{"formula": "Hf3Ga", "sg": "Pm-3n, #223", "xc": "r2SCAN meta-GGA", "lowest zone-center optical phonon frequency (negative if imaginary) [1/cm]": 83.69, "average linear thermal expansion coefficient at 300 K [10⁻⁶/K]": 9.147, "thermodynamic Grüneisen parameter γth at 300 K": 1.568, "constant-pressure heat capacity at 300 K [J/(mol K)]": 100.48, "S_298.15 [J/(mol K)]": 166.52}
{"formula": "hcp Sr", "xc": "DFT (PBEsol)", "lowest zone-center optical phonon frequency (negative if imaginary) [1/cm]": 41.60, "average linear thermal expansion coefficient at 300 K [10⁻⁶/K]": 21.86, "linear thermal expansion coefficient perpendicular to the c axis at 300 K [10⁻⁶/K]": 21.63, "linear thermal expansion coefficient parallel to the c axis at 300 K [10⁻⁶/K]": 22.32, "thermodynamic Grüneisen parameter γth at 300 K": 0.970, "constant-pressure heat capacity at 300 K [J/(mol K)]": 26.15, "expt.": "Sr (Fm-3m): linear thermal expansion coefficient = 22.5 10⁻⁶/K (298 K, CRC Handbook value), Grüneisen parameter = 0.93; Sr (fcc, Fm-3m): linear thermal expansion coefficient = 22.5 10⁻⁶/K (293 K), heat capacity = 26.4 J/(mol K)"}
{"formula": "ScVO4", "sg": "Cmcm, #63", "xc": "DFT (PBEsol)", "lowest zone-center optical phonon frequency (negative if imaginary) [1/cm]": 131.1, "average linear thermal expansion coefficient at 300 K [10⁻⁶/K]": 5.048, "thermodynamic Grüneisen parameter γth at 300 K": 0.522, "constant-pressure heat capacity at 300 K [J/(mol K)]": 110.22, "S_298.15 [J/(mol K)]": 108.30, "expt.": "ScVO4 (zircon, I41/amd): linear thermal expansion coefficient = 12.95 10⁻⁶/K (along c, 293 to 1473 K, high-temperature XRD)"}
{"formula": "Cu", "sg": "R-3m, #166", "xc": "DFT (PBEsol)", "lowest zone-center optical phonon frequency (negative if imaginary) [1/cm]": 100.3, "average linear thermal expansion coefficient at 300 K [10⁻⁶/K]": 14.15, "thermodynamic Grüneisen parameter γth at 300 K": 2.034, "constant-pressure heat capacity at 300 K [J/(mol K)]": 24.27, "S_298.15 [J/(mol K)]": 31.42, "expt.": "Cu (Fm-3m): linear thermal expansion coefficient = 16.5 10⁻⁶/K (298 K, CRC Handbook value), standard entropy = 33.2 J/(mol K) (298.15 K, evaluated compilation); Cu (fcc, Fm-3m): Grüneisen parameter = 1.96, heat capacity = 24.5 J/(mol K) (293 K)"}
{"formula": "V3Ag", "sg": "Cmmm, #65", "xc": "DFT (PBEsol)", "lowest zone-center optical phonon frequency (negative if imaginary) [1/cm]": 37.10, "average linear thermal expansion coefficient at 300 K [10⁻⁶/K]": 9.758, "thermodynamic Grüneisen parameter γth at 300 K": 1.789, "constant-pressure heat capacity at 300 K [J/(mol K)]": 97.16, "S_298.15 [J/(mol K)]": 125.44}
{"formula": "α-CdSO4", "case": "at 4 GPa", "xc": "DFT (PBEsol)", "lowest zone-center optical phonon frequency (negative if imaginary) [1/cm]": 61.48, "average linear thermal expansion coefficient at 300 K [10⁻⁶/K]": 9.977, "thermodynamic Grüneisen parameter γth at 300 K": 1.146, "constant-pressure heat capacity at 300 K [J/(mol K)]": 101.58, "S_298.15 [J/(mol K)]": 121.68, "expt.": "CdSO4 (Pmn21) at ambient pressure: heat capacity = 99.6 J/(mol K) (298.15 K, calorimetry), standard entropy = 123.05 J/(mol K)"}
{"formula": "MgCd2S3", "sg": "P-3m1, #164", "xc": "PET-OMAD-S (machine-learned potential)", "lowest zone-center optical phonon frequency (negative if imaginary) [1/cm]": 78.08, "average linear thermal expansion coefficient at 300 K [10⁻⁶/K]": 20.00, "linear thermal expansion coefficient perpendicular to the c axis at 300 K [10⁻⁶/K]": 21.52, "linear thermal expansion coefficient parallel to the c axis at 300 K [10⁻⁶/K]": 16.95, "thermodynamic Grüneisen parameter γth at 300 K": 2.265, "constant-pressure heat capacity at 300 K [J/(mol K)]": 146.76}
{"formula": "In3P2As", "sg": "Pmn2_1, #31", "xc": "PET-OMAD-S (machine-learned potential)", "lowest zone-center optical phonon frequency (negative if imaginary) [1/cm]": 43.25, "average linear thermal expansion coefficient at 300 K [10⁻⁶/K]": 4.349, "thermodynamic Grüneisen parameter γth at 300 K": 0.548, "constant-pressure heat capacity at 300 K [J/(mol K)]": 138.42, "S_298.15 [J/(mol K)]": 209.46}
{"formula": "chalcopyrite CuInSe2", "sg": "I-42d", "xc": "PET-OMAD-S (machine-learned potential)", "lowest zone-center optical phonon frequency (negative if imaginary) [1/cm]": 53.68, "average linear thermal expansion coefficient at 300 K [10⁻⁶/K]": 6.850, "thermodynamic Grüneisen parameter γth at 300 K": 0.748, "constant-pressure heat capacity at 300 K [J/(mol K)]": 96.12, "S_298.15 [J/(mol K)]": 162.16, "expt.": "linear thermal expansion coefficient = 6.6 10⁻⁶/K (chalcopyrite, 300 K), standard entropy = 163 J/(mol K) (298 K, EMF)"}
{"formula": "GaIn2Sb3", "sg": "P3m1, #156", "xc": "DFT (PBEsol)", "lowest zone-center optical phonon frequency (negative if imaginary) [1/cm]": 30.18, "average linear thermal expansion coefficient at 300 K [10⁻⁶/K]": 6.076, "thermodynamic Grüneisen parameter γth at 300 K": 0.668, "constant-pressure heat capacity at 300 K [J/(mol K)]": 145.26, "S_298.15 [J/(mol K)]": 255.90}
{"formula": "Mg2ZrO4", "sg": "C2/m", "xc": "r2SCAN meta-GGA", "lowest zone-center optical phonon frequency (negative if imaginary) [1/cm]": 157.4, "average linear thermal expansion coefficient at 300 K [10⁻⁶/K]": 7.306, "thermodynamic Grüneisen parameter γth at 300 K": 1.279, "constant-pressure heat capacity at 300 K [J/(mol K)]": 130.62, "S_298.15 [J/(mol K)]": 116.13}
{"formula": "TiMo3", "sg": "P4/mmm", "xc": "PET-OMAD-S (machine-learned potential)", "lowest zone-center optical phonon frequency (negative if imaginary) [1/cm]": 179.4, "average linear thermal expansion coefficient at 300 K [10⁻⁶/K]": 6.272, "linear thermal expansion coefficient perpendicular to the c axis at 300 K [10⁻⁶/K]": 6.701, "linear thermal expansion coefficient parallel to the c axis at 300 K [10⁻⁶/K]": 5.416, "thermodynamic Grüneisen parameter γth at 300 K": 1.589, "constant-pressure heat capacity at 300 K [J/(mol K)]": 93.16}
{"formula": "InGa3Al2Sb6", "sg": "Pmm2", "xc": "PET-OMAD-S (machine-learned potential)", "lowest zone-center optical phonon frequency (negative if imaginary) [1/cm]": 36.81, "average linear thermal expansion coefficient at 300 K [10⁻⁶/K]": 4.330, "thermodynamic Grüneisen parameter γth at 300 K": 0.472, "constant-pressure heat capacity at 300 K [J/(mol K)]": 283.1, "S_298.15 [J/(mol K)]": 462.1}
{"formula": "GaVO4", "sg": "Cmcm", "xc": "PET-OMAD-S (machine-learned potential)", "lowest zone-center optical phonon frequency (negative if imaginary) [1/cm]": 143.5, "average linear thermal expansion coefficient at 300 K [10⁻⁶/K]": 10.57, "thermodynamic Grüneisen parameter γth at 300 K": 1.129, "constant-pressure heat capacity at 300 K [J/(mol K)]": 110.22, "S_298.15 [J/(mol K)]": 103.14}
{"formula": "ScPb2NbO6", "sg": "Amm2, #38", "xc": "DFT (PBEsol)", "lowest zone-center optical phonon frequency (negative if imaginary) [1/cm]": 45.73, "mean electronic dielectric constant ε∞": 6.303, "average linear thermal expansion coefficient at 300 K [10⁻⁶/K]": 1.483, "thermodynamic Grüneisen parameter γth at 300 K": 0.191, "constant-pressure heat capacity at 300 K [J/(mol K)]": 205.0, "S_298.15 [J/(mol K)]": 263.3}
{"formula": "TiSi3O8", "sg": "Cmmm, #65", "xc": "PET-OMAD-S (machine-learned potential)", "lowest zone-center optical phonon frequency (negative if imaginary) [1/cm]": 150.6, "average linear thermal expansion coefficient at 300 K [10⁻⁶/K]": 4.871, "thermodynamic Grüneisen parameter γth at 300 K": 1.247, "constant-pressure heat capacity at 300 K [J/(mol K)]": 188.3, "S_298.15 [J/(mol K)]": 126.1}
{"formula": "Ti6Ga2O", "sg": "Fm-3m, #225", "xc": "DFT (PBEsol)", "lowest zone-center optical phonon frequency (negative if imaginary) [1/cm]": 156.1, "average linear thermal expansion coefficient at 300 K [10⁻⁶/K]": 8.009, "thermodynamic Grüneisen parameter γth at 300 K": 1.407, "constant-pressure heat capacity at 300 K [J/(mol K)]": 199.80, "S_298.15 [J/(mol K)]": 226.26}
{"formula": "Mg2Cd3Te5", "sg": "I-4m2, #119", "xc": "DFT (PBEsol)", "lowest zone-center optical phonon frequency (negative if imaginary) [1/cm]": 27.92, "thermodynamic Grüneisen parameter γth at 300 K": 0.347, "constant-pressure heat capacity at 300 K [J/(mol K)]": 240.2, "S_298.15 [J/(mol K)]": 448.4}
{"formula": "ZrNiSi2", "sg": "P4/nmm", "xc": "DFT (PBEsol)", "lowest zone-center optical phonon frequency (negative if imaginary) [1/cm]": 147.8, "average linear thermal expansion coefficient at 300 K [10⁻⁶/K]": 8.578, "thermodynamic Grüneisen parameter γth at 300 K": 1.469, "constant-pressure heat capacity at 300 K [J/(mol K)]": 91.12, "S_298.15 [J/(mol K)]": 99.60}
{"formula": "ScYN2", "sg": "Pmmm, #47", "xc": "PET-OMAD-S (machine-learned potential)", "lowest zone-center optical phonon frequency (negative if imaginary) [1/cm]": 121.3, "average linear thermal expansion coefficient at 300 K [10⁻⁶/K]": 9.489, "thermodynamic Grüneisen parameter γth at 300 K": 1.963, "constant-pressure heat capacity at 300 K [J/(mol K)]": 81.52, "S_298.15 [J/(mol K)]": 77.08}
{"formula": "BaPd5", "sg": "P6/mmm, #191", "xc": "DFT (PBEsol)", "lowest zone-center optical phonon frequency (negative if imaginary) [1/cm]": 58.92, "average linear thermal expansion coefficient at 300 K [10⁻⁶/K]": 11.09, "thermodynamic Grüneisen parameter γth at 300 K": 1.829, "constant-pressure heat capacity at 300 K [J/(mol K)]": 150.96, "S_298.15 [J/(mol K)]": 247.44}
{"formula": "CaZnAsF", "sg": "P4/nmm", "xc": "PET-OMAD-S (machine-learned potential)", "lowest zone-center optical phonon frequency (negative if imaginary) [1/cm]": 80.14, "average linear thermal expansion coefficient at 300 K [10⁻⁶/K]": 15.72, "thermodynamic Grüneisen parameter γth at 300 K": 1.272, "constant-pressure heat capacity at 300 K [J/(mol K)]": 94.88, "S_298.15 [J/(mol K)]": 128.68}
{"formula": "Be2AsN3", "sg": "Cmc21", "xc": "PET-OMAD-S (machine-learned potential)", "lowest zone-center optical phonon frequency (negative if imaginary) [1/cm]": 198.8, "average linear thermal expansion coefficient at 300 K [10⁻⁶/K]": 4.275, "thermodynamic Grüneisen parameter γth at 300 K": 0.899, "constant-pressure heat capacity at 300 K [J/(mol K)]": 85.32, "S_298.15 [J/(mol K)]": 55.248}
{"formula": "SrCa2Sb2", "sg": "P-3m1, #164", "xc": "PET-OMAD-S (machine-learned potential)", "lowest zone-center optical phonon frequency (negative if imaginary) [1/cm]": 74.33, "average linear thermal expansion coefficient at 300 K [10⁻⁶/K]": 16.41, "thermodynamic Grüneisen parameter γth at 300 K": 1.238, "constant-pressure heat capacity at 300 K [J/(mol K)]": 123.05, "S_298.15 [J/(mol K)]": 209.85}